| crystal | space group | system | method | remark | result | expt. |
|---|---|---|---|---|---|---|
| RbCeMnO4 | Imma, #74 | - | r2SCAN+U | - | effective density of states at the valence band edge at 300 K 1e+20 per cm³; energy separation to the next valence band of the same spin 0.30 eV; magnitude of the VBM offset between spin channels 1.04 eV | - |
| Ho2HgO4 | C2/m, #12 | - | DFT-r2SCAN | 4f levels left out | computed slope of the minimum direct gap vs. ln(V/V0) -1.03 eV; bulk modulus (K) 125 GPa | - |
| Y6RhP2S3 | C2/m, #12 | - | DFT-r2SCAN | - | product of resistivity and electron mean free path along the least favourable axis 53.5 ×10⁻¹⁶ Ω m² | - |
| InBi | I4/m, #87 | - | r2SCAN+rVV10 | - | volume per atom 30 Å³ per atom | InBi (P4/nmm): volume 29.88 Å³/atom (diffraction) |
| Li2MnBr4 | Cmmm, #65 | zinc-on-lithium substitution, 1 in 8 | DFT (LDA) | - | net spin magnetization integrated over the cell 19.01 Bohr magnetons; maximum local spin moment 4.562 Bohr magnetons | - |
| Cd3Zn3S2Te4 | Cm, #8 | - | DFT-PBEsol | - | frequency of the lowest Γ-point optical mode (negative values denote imaginary frequencies) 20.94 cm^-1 | - |
| Gd2Mo2O7 | I41/a, #88 | - | r2SCAN+U | - | energy above hull (E_hull) 0.0 meV per atom; ρ 7.35 g/cm^3 | - |
| Li2Cu2O3 | Pnnm | - | DFT-r2SCAN | - | volume per atom 10 Å³ per atom | - |
| YWO4 | Cmmm, #65 | -1% biaxial strain in the (001) plane | DFT-HSE06 | - | volume per atom 13 Å³ per atom | - |
| Pt2As | C2/m | - | DFT-r2SCAN | - | unscreened Drude plasma frequency ħω_p 5.23 eV; smallest principal Drude plasma energy ħω_p 4.14 eV; ħω of the lowest plasmon 19.45 eV; plasmonic quality factor −ε1/ε2 at 633 nm 0.28; solar absorptance of an opaque sample 37 %; visible light transmittance of a 10 nm film 25 % | - |
| Sc3CoAl3Sn2 | P-62m, #189 | - | DFT-r2SCAN | - | density of states at the Fermi level 0.32 per eV per atom | - |
| Cu2In2TeS3 | C2, #5 | - | DFT-r2SCAN | - | static dielectric constant κ 13 | - |